First-principles data

When YRu$_{2}$Si$_{2}$ (Fmmm, no. 69) is calculated with PET-OMAD-S (machine-learned potential), the mean linear thermal expansion coefficient at 300 K is 7.812 10⁻⁶/K, the mean Grüneisen parameter at 300 K is 1.523, the heat capacity at constant pressure at 300 K is 111.30 J/(mol K) and the entropy at 298.15 K is 131.50 J/(mol K).
We ran DFT (PBEsol) on B2 ScAg (Pm-3m) and found that its mean linear thermal expansion coefficient at 300 K is 13.85 10⁻⁶/K, its mean Grüneisen parameter at 300 K is 1.803, its heat capacity at constant pressure at 300 K is 50.46 J/(mol K) and its entropy at 298.15 K is 83.26 J/(mol K).
When chalcopyrite CuGaSe$_{2}$ is calculated with DFT (PBEsol), the lowest optical phonon at the zone centre (negative if imaginary) is 63.82 cm⁻¹, the mean linear thermal expansion coefficient at 300 K is 7.801 10⁻⁶/K, the mean Grüneisen parameter at 300 K is 0.901, the heat capacity at constant pressure at 300 K is 95.00 J/(mol K) and the entropy at 298.15 K is 144.84 J/(mol K). When it is measured, the linear thermal expansion coefficient is 13.1 10⁻⁶/K (in the basal plane, 295 K).
When ScMoO$_{4}$ (C2/m, no. 12) is calculated with a learned potential, harmonic, at constant volume, on a structure that the potential relaxed and DFT didn't, the harmonic heat capacity at 298 K by a learned potential is 110.4 J/(mol K).
When Mo$_{2}$CoGa$_{2}$B$_{2}$ (Cmmm, no. 65) is calculated with a learned potential, quasi-harmonic to first order, at constant pressure, on a structure that the potential relaxed and DFT didn't, the heat capacity at constant pressure at 300 K by a learned potential is 146.3 J/(mol K).
We ran DFT (PBEsol) on Cu3ScGa2O6 (C2/m) and found that its mean electronic relative permittivity is 6.053, its mean linear thermal expansion coefficient at 300 K is 5.476 10⁻⁶/K, its mean Grüneisen parameter at 300 K is 0.858, its heat capacity at constant pressure at 300 K is 236.6 J/(mol K), its entropy at 298.15 K is 261.8 J/(mol K) and its long-wavelength refractive index (mean over directions) is 2.460.
We ran PET-OMAD-S (machine-learned potential) on CaRh$_{2}$Si$_{2}$ (I4/mmm, no. 139) and found that its lowest optical phonon at the zone centre (negative if imaginary) is 165.4 cm⁻¹, its mean linear thermal expansion coefficient at 300 K is 9.135 10⁻⁶/K, its mean Grüneisen parameter at 300 K is 1.503, its heat capacity at constant pressure at 300 K is 112.10 J/(mol K) and its entropy at 298.15 K is 129.40 J/(mol K).
We ran DFT (PBEsol) on NaInSe$_{2}$ (R$\bar{3}$m, no. 166) and found that its lowest optical phonon at the zone centre (negative if imaginary) is 93.43 cm⁻¹, its mean linear thermal expansion coefficient at 300 K is 19.98 10⁻⁶/K, its thermal expansion coefficient across the c axis at 300 K is 16.36 10⁻⁶/K, its thermal expansion coefficient along the c axis at 300 K is 27.24 10⁻⁶/K, its mean Grüneisen parameter at 300 K is 1.464 and its heat capacity at constant pressure at 300 K is 99.12 J/(mol K).
When Li2AuSn (F-43m) is calculated with PET-OMAD-S (machine-learned potential), the lowest optical phonon at the zone centre (negative if imaginary) is 115.5 cm⁻¹, the mean linear thermal expansion coefficient at 300 K is 21.03 10⁻⁶/K, the mean Grüneisen parameter at 300 K is 1.756, the heat capacity at constant pressure at 300 K is 93.88 J/(mol K) and the entropy at 298.15 K is 135.80 J/(mol K).
When wurtzite MgTe (P6$_{3}$mc, no. 186) is calculated with PET-OMAD-S (machine-learned potential), the lowest optical phonon at the zone centre (negative if imaginary) is 35.44 cm⁻¹, the mean linear thermal expansion coefficient at 300 K is 1.058 10⁻⁶/K, the thermal expansion coefficient across the c axis at 300 K is 0.928 10⁻⁶/K, the thermal expansion coefficient along the c axis at 300 K is 1.317 10⁻⁶/K, the mean Grüneisen parameter at 300 K is 0.098 and the heat capacity at constant pressure at 300 K is 47.00 J/(mol K).
We ran PBEsol, quasi-harmonic to first order, at constant pressure on Pd$_{3}$Ag$_{2}$HgTe$_{2}$ (Pmma, no. 51) and found that its heat capacity at constant pressure at 300 K by PBEsol is 204.0 J/(mol K).
We ran DFT (PBEsol) on Sr$_{2}$NI (R$\bar{3}$m, no. 166) and found that its lowest optical phonon at the zone centre (negative if imaginary) is 66.10 cm⁻¹, its mean linear thermal expansion coefficient at 300 K is 16.91 10⁻⁶/K, its thermal expansion coefficient across the c axis at 300 K is 16.98 10⁻⁶/K, its thermal expansion coefficient along the c axis at 300 K is 16.77 10⁻⁶/K, its mean Grüneisen parameter at 300 K is 1.585 and its heat capacity at constant pressure at 300 K is 96.28 J/(mol K).
We ran PET-OMAD-S (machine-learned potential) on ordered Sn$_{0.25}$Si$_{0.75}$ (P3m1, no. 156) and found that its lowest optical phonon at the zone centre (negative if imaginary) is 62.46 cm⁻¹, its mean linear thermal expansion coefficient at 300 K is 2.829 10⁻⁶/K, its thermal expansion coefficient across the c axis at 300 K is 5.604 10⁻⁶/K, its thermal expansion coefficient along the c axis at 300 K is -2.720 10⁻⁶/K, its mean Grüneisen parameter at 300 K is 0.388 and its heat capacity at constant pressure at 300 K is 21.47 J/(mol K).
When rock-salt CaS (at 1 GPa) is calculated with PET-OMAD-S (machine-learned potential), the mean linear thermal expansion coefficient at 300 K is 12.40 10⁻⁶/K, the mean Grüneisen parameter at 300 K is 1.342, the heat capacity at constant pressure at 300 K is 46.64 J/(mol K) and the entropy at 298.15 K is 55.70 J/(mol K). Experiment gives CaS (Fm-3m) at ambient pressure a heat capacity of 47.4 J/(mol K) (single crystal, 298 K) and a standard entropy of 13.5 cal/(mol K) (crystalline solid, 298.15 K, low-temperature calorimetry). Experiment gives CaS (rock salt, Fm-3m) at ambient pressure a linear thermal expansion coefficient of 17 10⁻⁶/K (298 K).
When TiS (P-6m2) is calculated with DFT (PBEsol), the entropy at 298.15 K is 38.52 J/(mol K). In the lab, TiS (P63/mmc) shows a standard entropy of 13.5 cal/(mol K) (298 K).
When perovskite-type LaRh$_{3}$B is calculated with DFT (PBEsol), the lowest optical phonon at the zone centre (negative if imaginary) is 97.40 cm⁻¹, the mean linear thermal expansion coefficient at 300 K is 8.140 10⁻⁶/K, the mean Grüneisen parameter at 300 K is 1.833, the heat capacity at constant pressure at 300 K is 114.20 J/(mol K) and the entropy at 298.15 K is 158.85 J/(mol K).
We ran PBEsol, harmonic on Li3PrSb2 (No. 164) and found that its vibrational entropy at 298 K by PBEsol is 190.8 J/(mol K), its lowest phonon among the waves that double the cell (negative if imaginary) by PBEsol is 43 cm⁻¹, its highest phonon at Γ without the LO shift by PBEsol is 389 cm⁻¹, its mean phonon frequency by PBEsol is 202 cm⁻¹, its zero-point energy by PBEsol is 37.5 meV per atom and its ratio of the lowest phonon gap's upper edge to its lower (1 if there is no gap) by PBEsol is 1.39.
We ran DFT (PBEsol) on LiZnN (F$\bar{4}$3m, no. 216) and found that its lowest optical phonon at the zone centre (negative if imaginary) is 343.2 cm⁻¹, its mean linear thermal expansion coefficient at 300 K is 13.26 10⁻⁶/K, its mean Grüneisen parameter at 300 K is 1.530, its heat capacity at constant pressure at 300 K is 58.17 J/(mol K) and its entropy at 298.15 K is 53.67 J/(mol K).
When KTlO$_{2}$ (R$\bar{3}$m, no. 166) is calculated with DFT (PBEsol), the entropy at 298.15 K is 114.04 J/(mol K).
We ran DFT (PBEsol) on SrGaSiH (P3m1) and found that its entropy at 298.15 K is 101.00 J/(mol K).
We ran a learned potential, quasi-harmonic to first order, at constant pressure, on a structure that the potential relaxed and DFT didn't on Y$_{2}$Ag$_{2}$Sn (P4/mbm, no. 127) and found that its heat capacity at constant pressure at 300 K by a learned potential is 124.5 J/(mol K).
We ran PET-MAD, harmonic, at constant volume, on a structure that the potential relaxed and DFT didn't on LiSr$_{2}$CuP$_{2}$ (Pmmn, no. 59) and found that its harmonic heat capacity at 298 K by a learned potential is 136.8 J/(mol K).
We ran PET-OMAD-S (machine-learned potential) on L10 PdPt (P4/mmm) and found that its mean linear thermal expansion coefficient at 300 K is 10.45 10⁻⁶/K, its mean Grüneisen parameter at 300 K is 2.758, its heat capacity at constant pressure at 300 K is 49.12 J/(mol K) and its entropy at 298.15 K is 74.12 J/(mol K).
When Rb3KI4 (Pm-3m) is calculated with DFT (PBEsol), the mean electronic relative permittivity is 2.883, the mean linear thermal expansion coefficient at 300 K is 41.65 10⁻⁶/K, the mean Grüneisen parameter at 300 K is 1.626, the heat capacity at constant pressure at 300 K is 210.08 J/(mol K), the entropy at 298.15 K is 463.60 J/(mol K) and the long-wavelength refractive index (mean over directions) is 1.698.
We ran PBEsol, quasi-harmonic to first order, at constant pressure, with the electrons' part, if any on Zr4NbZn3 (Im-3m) and found that its heat capacity at constant pressure at 300 K by PBEsol is 199.2 J/(mol K).
We ran PET-OMAD-S (machine-learned potential) on AlB2-type ScB$_{2}$ (P6/mmm, no. 191) (at 15 GPa) and found that its lowest optical phonon at the zone centre (negative if imaginary) is 465.2 cm⁻¹, its mean linear thermal expansion coefficient at 300 K is 5.856 10⁻⁶/K, its thermal expansion coefficient across the c axis at 300 K is 4.084 10⁻⁶/K, its thermal expansion coefficient along the c axis at 300 K is 9.401 10⁻⁶/K, its mean Grüneisen parameter at 300 K is 1.471 and its heat capacity at constant pressure at 300 K is 46.02 J/(mol K). Experimentally, ScB2 (P6/mmm) at ambient pressure has a linear thermal expansion coefficient of 7.1 10⁻⁶/K (293 to 873 K, average over directions) and a linear thermal expansion coefficient of 4.9 10⁻⁶/K (along c, 303 to 1373 K).
When NiO (Fm-3m) is calculated with PBEsol, harmonic, the ratio of the lowest phonon gap's upper edge to its lower (1 if there is no gap) by PBEsol is 1, the zero-point energy by PBEsol is 52.1 meV per atom, the vibrational entropy at 298 K by PBEsol is 42.6 J/(mol K) and the harmonic heat capacity at 298 K by PBEsol is 42.4 J/(mol K). Experiment gives it a standard entropy of 38.1 J/(mol K) (298 K) and a heat capacity of 44.31 J/(mol K) (298 K).
When rock-salt TiN (Fm-3m) is calculated with DFT (PBEsol), the mean linear thermal expansion coefficient at 300 K is 6.527 10⁻⁶/K, the mean Grüneisen parameter at 300 K is 1.784, the heat capacity at constant pressure at 300 K is 37.28 J/(mol K) and the entropy at 298.15 K is 29.40 J/(mol K). In the lab, it shows a linear thermal expansion coefficient of 9.3 10⁻⁶/K (293 to 1273 K), a heat capacity of 37.04 J/(mol K) (298.16 K, 99.5% TiN) and a standard entropy of 30.263 J/(mol K) (298 K).
We ran r²SCAN+rVV10, harmonic, at constant volume on Re3SnAs6 (R-3m) (element: Sn) and found that its harmonic heat capacity at 298 K by r2SCAN is 232 J/(mol K).
When AcAu$_{2}$Si$_{2}$ (I4/mmm, no. 139) (element: Au) is calculated with PBEsol, harmonic, the ratio of the lowest phonon gap's upper edge to its lower (1 if there is no gap) by PBEsol is 1.06, the zero-point energy by PBEsol is 28.3 meV per atom, the vibrational entropy at 298 K by PBEsol is 193.5 J/(mol K), the mean frequency of Au's vibrations by PBEsol is 88 cm⁻¹, the mean force constant of Au by PBEsol is 120 N/m and the root-mean-square displacement of Au along one axis at 0 K by PBEsol is 0.0344 Å.
When ThFe$_{2}$B$_{6}$ (Immm, no. 71) is calculated with PBEsol, quasi-harmonic to first order, at constant pressure, with the electrons' part, if any, the heat capacity at constant pressure at 300 K by PBEsol is 150.3 J/(mol K).
We ran DFT (PBEsol) on zinc-blende ZnSe and found that its mean linear thermal expansion coefficient at 300 K is 7.069 10⁻⁶/K, its mean Grüneisen parameter at 300 K is 0.793, its heat capacity at constant pressure at 300 K is 47.52 J/(mol K) and its entropy at 298.15 K is 72.50 J/(mol K). Experiment gives ZnSe (F-43m) a linear thermal expansion coefficient of 7.4 10⁻⁶/K (zinc blende), a Grüneisen parameter of 0.75 (high-temperature value, thermal expansion), a heat capacity of 49 J/(mol K) (sphalerite) and a standard entropy of 16.8 cal/(mol K) (298 K).